Calculated properties

RuSn8Zn15O32 [C2/m, #12] by r2SCANh (remark: the magnetic order is undecided) -> largest atomic moment 0.17 μB, magnetisation 0.00 T
Ti3FeCu3ErO12 [R-3, #148] by r2SCAN+U (remark: 4f moments left out) -> largest atomic moment 3.99 μB, magnetisation 0.12 T, lead of parallel spins over the best other order -24 meV per magnetic atom
Fe5YB2 [Immm, #71] by r2SCAN meta-GGA -> largest atomic moment 2.36 μB, magnetisation 1.31 T, size of the spin polarisation at Fermi level 6 %, lead of parallel spins over the best other order 131 meV per magnetic atom
Mo3GaN5 [P21/m, #11] by r2SCAN+rVV10 -> largest atomic moment 0.68 μB, magnetisation 0.00 T, size of the spin polarisation at Fermi level 56 %, lead of parallel spins over the best other order -32 meV per magnetic atom
Co5Gd2B4 [Fmmm, #69] by r2SCAN meta-GGA (remark: the magnetic order is undecided) -> largest atomic moment 7.06 μB, magnetisation 1.27 T, size of the spin polarisation at Fermi level 25 %, lead of parallel spins over the best other order -1 meV per magnetic atom
Al3Fe3Mn2 [Immm, #71] by r2SCAN meta-GGA -> largest atomic moment 3.33 μB, magnetisation 1.53 T, size of the spin polarisation at Fermi level 23 %
Mn3K2Po4 [Ibam, #72] by r2SCAN+rVV10 -> largest atomic moment 4.36 μB, magnetisation 0.00 T, lead of parallel spins over the best other order -206 meV per magnetic atom
GaRuMn3Sb5 [P3m1, #156] by r2SCAN+rVV10 (remark: the magnetic order is undecided) -> largest atomic moment 4.14 μB, magnetisation 0.58 T, size of the spin polarisation at Fermi level 16 %, lead of parallel spins over the best other order 0.0 meV per magnetic atom
NaCaNi2H6 [Fm-3m] by r2SCAN meta-GGA -> largest atomic moment 0.44 μB, magnetisation 0.00 T, size of the spin polarisation at Fermi level 0.00 %, lead of parallel spins over the best other order -11 meV per magnetic atom
FeYSr3N4 [P-1, #2] by r2SCAN meta-GGA -> largest atomic moment 1.82 μB, magnetisation 0.15 T, size of the spin polarisation at Fermi level 44 %, lead of parallel spins over the best other order 6 meV per magnetic atom
V2Lu2O7 [I-4m2, #119] by DFT (PBEsol) -> largest atomic moment 0.77 μB, magnetisation 0.19 T, size of the spin polarisation at Fermi level 100 %, lead of parallel spins over the best other order 16 meV per magnetic atom; vs expt.: V2Lu2O7 (Fd-3m): ordered moment 0.97 μB (powder, for V, 5 K, SQUID saturation moment per V), net moment 0.176 μB/atom (at 5 K, by magnetisation measurements, on a polycrystal)
Nb2CoB2 [Immm] by r2SCAN meta-GGA -> largest atomic moment 0.80 μB, magnetisation 0.00 T, size of the spin polarisation at Fermi level 0.00 %, lead of parallel spins over the best other order -19 meV per magnetic atom
FeCuC [P-3m1] by r2SCAN meta-GGA (remark: the magnetic order is undecided) -> largest atomic moment 2.85 μB, magnetisation 0.95 T, size of the spin polarisation at Fermi level 51 %, lead of parallel spins over the best other order 0.0 meV per magnetic atom
GaFeMn [Pnma, #62] by r2SCAN meta-GGA -> largest atomic moment 3.38 μB, magnetisation 1.69 T, size of the spin polarisation at Fermi level 27 %, lead of parallel spins over the best other order 96 meV per magnetic atom
half-Heusler NiMnSb [F-43m, #216] by r2SCAN meta-GGA -> largest atomic moment 3.88 μB, magnetisation 0.93 T, size of the spin polarisation at Fermi level 56 %, lead of parallel spins over the best other order 162 meV per magnetic atom; vs expt.: ordered moment 3.85 μB (for Mn, XMCD sum rules), saturation magnetisation 0.842 T (C1_b half-Heusler)
V4CuO11 [Cm, #8] by r2SCAN+U (remark: the magnetic order is undecided) -> largest atomic moment 0.72 μB, magnetisation 0.06 T, lead of parallel spins over the best other order 0.0 meV per magnetic atom
Sn3Ru2Co4Hf3 [I4/mmm, #139] by r2SCAN meta-GGA -> largest atomic moment 1.27 μB, magnetisation 0.25 T, size of the spin polarisation at Fermi level 98 %, lead of parallel spins over the best other order 14 meV per magnetic atom
Pb2Ca5SbBr16 [P1, #1] by HSEsol (remark: the magnetic order is undecided) -> largest atomic moment 0.37 μB, magnetisation 0.01 T, lead of parallel spins over the best other order 0.0 meV per magnetic atom
MnBaTeO6 [P312, #149] by r2SCAN meta-GGA -> largest atomic moment 2.51 μB, magnetisation 0.00 T, lead of parallel spins over the best other order -3 meV per magnetic atom
W2MnKO8 [P-1, #2] by r2SCAN+U (remark: the magnetic order is undecided) -> largest atomic moment 3.34 μB, magnetisation 0.25 T, lead of parallel spins over the best other order 0.0 meV per magnetic atom
Sn2Nb3Ti3 [R32, #155] by r2SCAN meta-GGA (remark: the magnetic order is undecided) -> largest atomic moment 0.35 μB, magnetisation 0.14 T, size of the spin polarisation at Fermi level 9 %, lead of parallel spins over the best other order 5 meV per magnetic atom
IrMn3H [P-4m2, #115] by r2SCAN meta-GGA -> largest atomic moment 3.27 μB, magnetisation 0.00 T, size of the spin polarisation at Fermi level 0.00 %, lead of parallel spins over the best other order -346 meV per magnetic atom
MnZnS2 [P-4m2, #115] by r2SCAN meta-GGA -> largest atomic moment 4.12 μB, magnetisation 0.00 T, lead of parallel spins over the best other order -125 meV per magnetic atom
Fe18C5 [P312] by r2SCAN meta-GGA -> largest atomic moment 2.62 μB, magnetisation 2.11 T, size of the spin polarisation at Fermi level 59 %, lead of parallel spins over the best other order 46 meV per magnetic atom